Computed values

With r²SCAN, we obtain for CrB-type niobium monoboride a ρ(300 K) of 9.7 μΩ cm. Experimentally, it has a resistivity of 65 μΩ cm.
Calculations on Hf2PbC in P63/mmc with GGA-PBEsol yield a ρ(300 K) of 15.3 μΩ cm.
With r²SCAN, we obtain for EuGe2-type CaSi2 in P-3m1 a ρ(300 K) of 23.7 μΩ cm. Measurements on CaSi2 (6-layer polytype, R-3m) find a resistivity of 56 μΩ cm (single crystal, 295 K).
Calculations on NbVCN in P3m1 with r²SCAN yield a ρ(300 K) of 33.9 μΩ cm.
Calculations on TiNbCN in #109 with GGA-PBEsol yield a ρ(300 K) of 19.5 μΩ cm.
Calculations on rock-salt niobium carbide with GGA-PBEsol yield a ρ(300 K) of 17.9 μΩ cm. Experimentally, it has a resistivity of 19 μΩ cm.
With r²SCAN, we obtain for lanthanum hexaboride in #221 (at a pressure of 5 GPa) a ρ(300 K) of 6.3 μΩ cm. Measurements on LaB6 (CaB6 type, Pm-3m) at ambient pressure find a resistivity of 15 μΩ cm.
With GGA-PBEsol, we obtain for RuIrCuAg in #99 a ρ(300 K) of 8.0 μΩ cm.